Calculated properties

## Co1 Cu2 Pt9 (P4/mmm)
DFT (r2SCAN) results
elastic constant (C11): 324 GPa
elastic constant (C12): 204 GPa
elastic constant (C13): 205 GPa
elastic constant (C33): 325 GPa
elastic constant (C44): 103 GPa
elastic constant (C66): 106 GPa

## Al3 Cu1 Ge2 Sc1 Y2 (Amm2)
DFT (r2SCAN) results
remark: metallic, and in good metals electrons carry most of the heat
bulk over shear modulus: 1.57
longitudinal sound speed: 5.82 km/s
transverse sound speed: 3.42 km/s
mean sound speed: 3.79 km/s
Debye temperature: 424 K
minimum lattice thermal conductivity: 1.0 W/(m K)

## Cd2 Cl9 Mn1 Tl3 (P-3m1)
hybrid DFT (HSE06) results
sizes of the largest moments within atomic spheres (Mn): 4.45 μB

## MgGeO3 (R32)
DFT-PBEsol results
volume: 9.7 Å³ per atom
experiment: MgGeO3 (C2/c): volume 10.88 Å³/atom (293 K, diffraction)